Experiment gives LaZn5 (P6/mmm) a volume of 18.36 Å³/atom (296 K, diffraction). PET-OMAD-S (machine-learned potential) predicts that LaZn5 (#191) has an atomic volume of 17.3 Å³ per atom.